DFT results

| formula | space group | case | functional | remark | result | experimental value |
|---|---|---|---|---|---|---|
| CsCl-type CsF | Pm-3m | - | PBE | - | density 4.97 g/cm³; energy above competing phases 109 meV/atom; cohesive energy 3.46 eV/atom | CsF (Fm-3m): density = 4.64 g/cm³ (single crystal), cohesive energy = 688 kJ/mol (atomization energy of the solid) |
| zircon-type ScPO4 | I41/amd | - | r²SCAN+rVV10 | - | lowest optical vibration 118 cm⁻¹; highest vibration at Γ, with the longitudinal shift 1208 cm⁻¹ | - |
| K3VO4·2H2O | I-42d | - | r²SCAN | - | density 2.36 g/cm³; energy above competing phases 11 meV/atom; cohesive energy 4.21 eV/atom | - |
| ordered CuGa0.5Al0.5S2 | I-4 | - | r²SCAN | - | density 3.96 g/cm³; energy above competing phases 1 meV/atom; cohesive energy 4.10 eV/atom | - |
| H2SCl2O4 | Cm | - | r²SCAN+D4 | - | density 2.15 g/cm³ | - |
| SrMgSi | Pnma | - | r²SCAN with independent particles and r²SCAN's gap, where absorption reaches 1 per μm | by direct transitions alone, 0.48 eV above the indirect gap | photon energy at which absorption reaches 1 per μm 0.72 eV | - |
| Ba3Fe2RhO9 | P63mc | - | r²SCANh | - | theoretical band gap 0.45 eV | - |
| KBiTeS | R3m | - | vdW-DF3-opt2 | - | density 5.42 g/cm³; energy above competing phases 14 meV/atom | - |
| KAu2 | Fd-3m | - | r²SCAN | - | bulk modulus 66 GPa | - |
| Rb6OSe2 | Fm-3m | - | HSE06+D3 | - | volume 30.3 Å³ per atom | - |
| LuYO2Te | P-3m1 | - | r²SCAN | - | formation energy -3.12 eV per atom | - |
| NaMgCoH4 | I4mm | - | r²SCAN | - | density 2.84 g/cm³; energy above competing phases 83 meV/atom; cohesive energy 2.61 eV/atom | - |
| KCu3Se2 | P-3m1 | - | r²SCAN | - | density 4.23 g/cm³; cohesive energy 3.44 eV/atom | - |
| Co4Ni | R-3m | - | r²SCAN | - | largest atomic moment 2.08 μB; magnetisation 1.81 T; size of the spin polarisation at Fermi level 70 %; lead of parallel spins over the best other order 117 meV per magnetic atom | Ni0.2Co0.8 (alloy, hcp, P63/mmc): saturation magnetisation = 1.635 T |
| KMn2F7 | Cmce | - | r²SCAN+U | - | volume 12.5 Å³ per atom | - |
| Ba2PtThO6 | Fm-3m | - | HSE06 | - | theoretical band gap 4.15 eV | - |
| Tl2SiF6 | Fm-3m | - | GW (G0W0 from PBE) | - | theoretical band gap 7.65 eV | - |
| Sc3AgN | Pm-3m | on the lattice of Sc3InN | revPBE | - | density of states within about 0.2 eV of the Fermi level 1.462 states/eV per atom | - |
| LiBaAuBiP | P4/nmm | - | PBE | - | magnetic moment 0.00 μB per atom | - |
| AgBi3Te4Br2 | C2/m | - | r²SCAN+rVV10 | - | density 7.00 g/cm³; cohesive energy 2.73 eV/atom | - |
| Cs2KYF6 | Fm-3m | - | r²SCAN+rVV10 | - | volume 20.5 Å³ per atom | volume = 21.06 Å³/atom (diffraction) |
| B2 PdAl | - | - | r²SCAN | - | density 7.80 g/cm³; cohesive energy 4.74 eV/atom; states at Fermi level 0.297 per eV per atom | density = 7.812 g/cm³ (cubic, phase stable above 1128 K, X-ray) |
| ThRu2 | Fd-3m | - | r²SCAN+rVV10 | - | density 13.09 g/cm³; energy above competing phases 51 meV/atom; cohesive energy 6.88 eV/atom; states at Fermi level 1.20 per eV per atom | - |
| ZrO2 | Ccce | Nb_Zr center, +1.5% (110) epitaxial strain, dopant fraction 1/8 | PBE | - | theoretical widest gap near the Fermi level 3.108 eV; theoretical gap between filled and empty levels 0.078 eV | undoped ZrO2 (phase not stated): band gap = 5.8 eV (indirect) |
| Rb2LiYBr6 elpasolite | - | - | HSE06 | - | theoretical least direct gap 5.28 eV | - |
| GeO2, doped with 10^15.6 cm⁻³ Al, grown at 1250 °C with anion share 1 and 10^0 bar of hydrogen, annealed at 900 °C | - | - | VASP (PBEsol) | hydrogen from H2 or its compound with the anion, whichever gives it the lower chemical potential | acceptor level 0.112 eV | - |
| half-Heusler ScNiSb | - | under 7.5 GPa | PBEsol | - | lowest optical phonon at the zone centre (negative if imaginary) 226.3 cm⁻¹; mean lattice thermal conductivity at 300 K 22.09 W/(m K); mean lattice thermal conductivity at 300 K with a single isotope of each element 22.96 W/(m K) | ScNiSb (F-43m) at ambient pressure: thermal conductivity = 8.1 W/(m K) (295 K, measured total) |
| ordered Si0.5Sn0.5 | P-6m2 | - | HSE06 | - | theoretical band gap 0.71 eV | - |
| PbGaSiH | P3m1 | - | PBE | - | volume 19.0 Å³ per atom | - |
| low quartz (SiO2) | - | - | r²SCAN | - | hole self-trapping energy 0.69 eV; depth of the self-trapped hole's level 2.04 eV | - |
| zinc-blende ZnSe | F-43m | -2.4% uniaxial strain along [001] | PBEsol | - | lowest optical phonon at the zone centre (negative if imaginary) 211.5 cm⁻¹; mean lattice thermal conductivity at 300 K 20.33 W/(m K); lattice thermal conductivity across the c axis at 300 K 20.51 W/(m K); mean lattice thermal conductivity at 300 K with a single isotope of each element 21.42 W/(m K) | unstrained ZnSe (F-43m): thermal conductivity = 13.3 W/(m K) (295 K), thermal conductivity = 18 W/(m K) (polycrystal, CVD) |
| ZnGeAsP | I212121 | - | SCAN | - | theoretical band gap 1.09 eV | - |